Computed values

* vacancy-ordered double perovskite Cs₂SnCl₆, under biaxial strain of +1% in the (001) plane: PBEsol lowest optical-branch frequency at the BZ center (negative for an imaginary mode) 43.37 cm-1
* HfZn₃ (Fm3̄m): PET-OMat-S (machine-learned potential) lowest optical-branch frequency at the BZ center (negative for an imaginary mode) 117.3 cm-1
* blue gold (AuIn₂), under biaxial strain of +3% in the (111) plane: PET-MAD-S 1.6 (machine-learned potential) lowest optical-branch frequency at the BZ center (negative for an imaginary mode) 98.78 cm-1
* O3-NaScO2 (R-3m), +2% biaxial strain in the (0001) plane: PBEsol lowest optical-branch frequency at the BZ center (negative for an imaginary mode) 160.0 cm-1, average lattice thermal conductivity at 300 K 8.674 W/m-K, 300 K lattice thermal conductivity (LTC) transverse to the c axis 10.74 W/m-K, lattice thermal conductivity (κ_xx + κ_yy + κ_zz)/3 at 300 K with one isotope per element 8.677 W/m-K
* Au₂PdIn (P3m1): PBEsol lowest optical-branch frequency at the BZ center (negative for an imaginary mode) 54.47 cm-1, phonon contribution to the c-axis resistivity at 300 K 11.86 micro-ohm cm
* B₂NP (P3m1): GFN1-xTB (tight binding) lowest optical-branch frequency at the BZ center (negative for an imaginary mode) 267.0 cm-1
* CaAl2Si2-type BaCd₂As₂: PBEsol lowest optical-branch frequency at the BZ center (negative for an imaginary mode) 54.57 cm-1, average lattice thermal conductivity at 300 K 3.341 W/m-K, 300 K lattice thermal conductivity (LTC) transverse to the c axis 3.815 W/m-K, lattice thermal conductivity (κ_xx + κ_yy + κ_zz)/3 at 300 K with one isotope per element 3.371 W/m-K [observed: thermal conductivity 2.83 W/(m K) (polycrystal, 295 K, laser flash), thermal conductivity 2.8 W/(m K) (polycrystal, 300 K, less the electrons' part)]
* SnSiGe (Cm), under biaxial strain of +0.8% in the (100) plane: PBE lowest optical-branch frequency at the BZ center (negative for an imaginary mode) 60.64 cm-1
* MgCuSn (F4̄3m): PBE lowest optical-branch frequency at the BZ center (negative for an imaginary mode) 154.5 cm-1
* gamma-TiAl (P4/mmm), under an applied pressure of 6 GPa: PBE lowest optical-branch frequency at the BZ center (negative for an imaginary mode) 280.6 cm-1
* YMgGe (P6₃/mmc): PBEsol lowest optical-branch frequency at the BZ center (negative for an imaginary mode) 74.38 cm-1
* TiNbCN (P4/mmm): MACE-MPA-0 (machine-learned potential) lowest optical-branch frequency at the BZ center (negative for an imaginary mode) 177.1 cm-1
* ordered Ga₀.₇₅Al₀.₂₅N (I4̄2m): PBEsol lowest optical-branch frequency at the BZ center (negative for an imaginary mode) 201.6 cm-1, average lattice thermal conductivity at 300 K 112.3 W/m-K, 300 K lattice thermal conductivity (LTC) transverse to the c axis 114.1 W/m-K, c-axis component of the lattice thermal conductivity tensor at 300 K 108.7 W/m-K, lattice thermal conductivity (κ_xx + κ_yy + κ_zz)/3 at 300 K with one isotope per element 122.3 W/m-K
* wurtzite SiC, (101̄0) biaxial strain, ε_∥ = -2.25%, ε_⊥ = 0: EDIP (force field) lowest optical-branch frequency at the BZ center (negative for an imaginary mode) 323.1 cm-1
* SiSe₂ (I4̄2d): PBEsol lowest optical-branch frequency at the BZ center (negative for an imaginary mode) 64.78 cm-1
* HfSiC2 (P3m1): PBEsol lowest optical-branch frequency at the BZ center (negative for an imaginary mode) 159.4 cm-1, average lattice thermal conductivity at 300 K 41.84 W/m-K, 300 K lattice thermal conductivity (LTC) transverse to the c axis 48.41 W/m-K, c-axis component of the lattice thermal conductivity tensor at 300 K 28.71 W/m-K, lattice thermal conductivity (κ_xx + κ_yy + κ_zz)/3 at 300 K with one isotope per element 42.95 W/m-K, ε_∞ (isotropic average) 11.97